Simulation summary

DD-RSH-CAM gives the V_C defect in CdC4N2H4Cl2 (C2/m, #12) a (2+/+) charge transition level above the VBM of 1.15 eV, a (2+/+) charge transition level below the CBM of 4.58 eV, a (+/0) charge transition level above the VBM of 2.97 eV, a (+/0) charge transition level below the CBM of 2.76 eV, a (0/-) charge transition level above the VBM of 4.39 eV and a (0/-) charge transition level below the CBM of 1.34 eV.
r2SCAN+rVV10 gives amorphous Al53Si34Y13 oxide (remark: a learned potential made the glass; this method failed its lab check; its conductivities tend to be low) a diffuson thermal conductivity (Allen-Feldman) at room temperature of 1.01 W/mK and a heat diffusivity at room temperature of 0.470 mm²/s.
hybrid DFT (HSE06) predicts that the H_i defect in 3C-silicon carbide (F-43m, #216) (remark: shallow levels aren't counted) has a maximum stable defect charge q of 1 e and a most negative thermodynamically stable charge state of -1 e.
hybrid DFT (HSE06) predicts that h-tungsten(VI) oxide (P6/mmm, #191) (+2.25% shear strain between [1-100] and [0001]) has a computed band gap Eg of 1.7 eV. In experiments on WO3 (hexagonal, P6/mmm), the band gap is 2.74 eV (nanostructure, UV-vis diffuse reflectance).